Calculated properties

| crystal | space group | case | theory | result | lab value |
|---|---|---|---|---|---|
| cubic scandium oxide | - | - | DFT (r2SCAN) | formation enthalpy -3.86 eV atom⁻¹ | formation enthalpy = -1908 kJ/mol, or -3.956 eV/atom (298 K, Kubaschewski thermochemical tables) |
| monoclinic Ca2Ag2Si (calcium silver silicide) | #15 | - | DFT (r2SCAN) | hyperbolic bandwidth 0.00 eV; average interband ε₂ between 800 and 2500 nm 33 | - |
| orthorhombic La6CoHg2 intermetallic | #38 | - | DFT (r2SCAN) | formation enthalpy -0.28 eV atom⁻¹ | - |
| monoclinic scandium aluminate (ScAlO3) | #11 | evaluated at temperature T = 600 K | DFT (r2SCAN) | lattice thermal conductivity along the a axis 11 W/m·K; b-direction phonon thermal conductivity kph 16 W/m·K; LTC along the c-axis 12 W/m·K | - |